Calculated properties

Calculations on tulameenite (FePt2Cu) with r²SCAN yield a ρλ figure of merit along the worst transport axis of 13.6 ×10⁻¹⁶ Ω m² and a degree of spin polarization of the current of 31 %. With r²SCAN, we obtain for V3WMo3 (P2_1/m) a bulk modulus B0 of 247 GPa. Calculations on CrRu2Rh6 (C2/m) ((001) biaxial strain, ε = -1.2%) with SevenNet-0 (machine-learned potential) yield a mean atomic volume of 13.9 Å^3/atom. With r²SCAN, we obtain for NbBeSi (Pnma) an ε′(633 nm) of 3.8 and an imaginary part of the dielectric function at 633 nm of 20. Calculations on Mg2Pd4Cu3 (C2/m) with r²SCAN yield a color coordinate L* of 81, a redness (a*) of 0.00, a CIE 1976 b* coordinate of 4 and a metric chroma C*ab of 4. Calculations on Mn2Co2NiIrAl2 (P-4m2) with r²SCAN yield a saturation magnetization of 1.08 T and a DOS spin polarization at EF of 63 %. With HSE, we obtain for BaB2O3F2 (P31m) a computed min. direct gap of 9.334 eV. Calculations on Nb2Mo2CN3 (P3m1) (at p = 3 GPa) with revTPSS yield a near-Fermi-level density of states (DOS, window half-width ≈ 0.2 eV) of 0.371 states/eV per atom. With r²SCAN, we obtain for Pd4InBi (C2/m) an Im ε_inter at ħω = 3 eV of 8.8 and an Im ε_inter at ħω = 5 eV of 7.4. With HSE06 + spin-orbit coupling, we obtain for n-type carriers in Mg5ZnO6 (C2/m) a 300 K Seebeck coefficient when doped to 1e+18 carriers per cubic centimeter of -357 uV/K, a 300 K Seebeck coefficient when doped to 1e+19 carriers per cubic centimeter of -171 uV/K and a 300 K Seebeck coefficient when doped to 1e+20 carriers per cubic centimeter of -49 uV/K. With r²SCAN, we obtain for HoAu3Al7 (R-3c) a bulk modulus B0 of 115 GPa. With r²SCAN, we obtain for NbMnSb (F-43m) a Fermi-level density of states g(EF) in the presence of SOC of 0.34 per eV per atom. With HSE, we obtain for GaPSe4 (C2/c) a computed energy gap of 2.07 eV. With r2SCAN+U shifted to the HSE06 gap, we obtain for TlUCl6 (C2/m) an index of refraction at 24° to the a-axis for a wavelength of 589 nm of 1.91, a refractive index along the b axis at 589 nm of 1.93 and a RI at 589 nm (44° from the c axis) of 1.95. With r²SCAN, we obtain for SrCaIr3Rh (R-3m) (R-3m atomic arrangement with 75% mixed pairs) a near-Fermi-level density of states (DOS, window half-width ≈ 0.4 eV) of 0.898 states/eV per atom and an E − E(R3m ordering) of -1.372 meV per atom. Calculations on CsKNa2Se2 (P4mm) with r2SCAN+rVV10 yield an electric field gradient (EFG) Vzz at cesium nuclei of 1.87 ×10²¹ V/m², an asymmetry parameter of the electric field gradient at Cs of 0.00, an unsigned quadrupole coupling constant (QCC) of Cs of 0.155 MHz, a Cs NQR frequency ν_NQR (highest line) of 0.033 MHz, an electric field gradient (EFG) Vzz at potassium nuclei of 0.59 ×10²¹ V/m² and an asymmetry parameter of the electric field gradient at K of 0.00. Calculations on Hf6Ni7Al16 (Fm-3m) with r²SCAN yield a Fermi-level density of states g(EF) in the presence of SOC of 0.35 per eV per atom and a cohesive energy Ec including the spin-orbit interaction of 4.98 eV per atom. Calculations on Sc5Zn4In (P4/mmm) with r²SCAN yield a mean net atomic charge of Sc from Bader analysis of 1.42 e, a mean net atomic charge of Zn from Bader analysis of -1.44 e and a mean net atomic charge of In from Bader analysis of -1.32 e. Experiment gives BeAl2O4 (Pnma) a band gap of 9.0 eV (single crystal, 300 K, estimate from VUV reflection and luminescence excitation spectra). With RPBE, we obtain for BeAl2O4 (Pnma) a computed smallest direct gap of 5.96 eV. Calculations on BaRhPtGe2 (I-4m2) with r²SCAN yield an electric field gradient (EFG) Vzz at germanium nuclei of 1.96 ×10²¹ V/m², an asymmetry parameter of the electric field gradient at Ge of 0.23, an unsigned quadrupole coupling constant (QCC) of Ge of 9.28 MHz and a Ge NQR frequency ν_NQR (highest line) of 1.54 MHz. Calculations on Be on the Cu site (Be_Cu) in copper aluminate spinel (1/4 substitution) with HSE yield a M_tot per cell of 3 μB and a maximum spin magnetic moment on a single atom of 0.829 μB. With r2SCAN+rVV10, we obtain for C6H12Cl2GeSe2 (Cmc21) a mh* (∥ a) of 0.19 m0 and a hole effective mass along the c axis of 16 m0. With r2SCAN with HSE06 band edges, we obtain for the O vacancy (V_O) in Mg2B2O5 (magnesium pyroborate) (P-1) (atomic position 2i: 0.06, 0.86, 0.3) a number of unpaired spins in charge state +2 of 0.00, a number of unpaired spins in charge state 0 of 0.00, a number of unpaired spins in charge state -1 of 1 and a number of unpaired spins in charge state -2 of 0.00. Calculations on HfGa12 (Im-3) with r²SCAN yield a plasma frequency ωp of 5.71 eV, a root-mean-square Fermi velocity of 6.87 ×10⁵ m/s and a resistivity–mean free path product (ρλ) of 11.4 ×10⁻¹⁶ Ω m².